CdSe(11-20) [P63mc] on SrH2(100) [Pnma] by r2SCAN+rVV10 with HSE06 band edges -> VBM of CdSe relative to SrH2 0.283 eV, CBM of CdSe relative to SrH2 -2.47 eV
Ag2 Au2 Pd5 in P-1 by DFT (r2SCAN) -> L* 81, CIE 1976 a* coordinate 0.00, b* coordinate in CIELAB colour space 5, chroma (C*ab) 5
Pd2ZrAl in P63/mmc by DFT (r2SCAN) (remark: metallic, and in good metals electrons carry most of the heat) -> ratio of bulk modulus to shear modulus 3.11, longitudinal acoustic velocity 5.30 km/s, shear wave velocity 2.52 km/s, average speed of sound 2.83 km/s, Debye temperature (ΘD) 327 K, glass limit of κ_lat 0.87 W/(m·K) [expt.: Pd2ZrAl (Fm-3m): Debye temperature = 189 K (polycrystal, calorimetric, T³ term of the low-temperature heat capacity)]
Mo2 Nb1 Ru9 in P-3m1 by DFT (PBEsol) -> average DOS within approximately ±0.4 eV of the Fermi level 0.985 states/eV per atom, modulus of rigidity (Hill average) 167.0 GPa, Hill-averaged Young's modulus 425.8 GPa, maximum zone-centre phonon frequency ω_max of the modelled cell 232.0 1/cm, energy of mixing ΔE_mix (reference states: NbRu3 and MoRu3, both in space group Pm-3m) -2.917 meV per atom, Poisson's ratio (Hill) 0.275
Ba5 Ga1 Zn4 in P4/mmm by DFT (r2SCAN) -> Bader volume averaged over Ba sites 31.0 Å^3, Bader volume averaged over Zn sites 36.3 Å^3, Bader volume averaged over Ga sites 38.2 Å^3
Sr2MgSnO5 in Cmc21 by DFT (r2SCAN) -> ∂Eg/∂p 13.4 meV/GPa, calculated ∂Eg/∂(ln V) -0.80 eV, bulk modulus B 59.8 GPa
Ca2 La1 Nb1 O6 in R3, missing oxygen atom, 9b (0.07, 0.67, 0.28) by r2SCAN with HSE06 band edges (remark: further charges may be stable) -> zero-phonon energy for hole capture at a centre of charge +1 3.50 eV, mean phonon energy ħω for hole capture at q = +1 52 meV, emission peak energy for radiative hole capture in charge state +1 2.34 eV
C1 Nb3 Ti2 in C2 by DFT (r2SCAN) -> density ρ 6.87 g/cm3, E_hull (compound itself excluded from the hull) 20 meV per atom, cohesive energy (E_coh) 6.40 eV per atom
Pb3MoO6 in R-3 by DFT (r2SCAN) -> lowest optical-branch frequency at the BZ center (negative for an imaginary mode) -79.07 1/cm
Fe1 Ni7 in Fm-3m by DFT (r2SCAN) -> ΔHf -0.05 eV per atom
ZrO(SO4) in Pnma by DFT (r2SCAN) -> energy separation between the two highest valence bands 0.00 eV
Ta2N(11-2-1) [P-31m] deposited on AgAlTe2(110) [I-42d] by r2SCAN+rVV10 (remark: this method failed a lab check: work of separation) -> work of separation per unit area 1.91 J/m2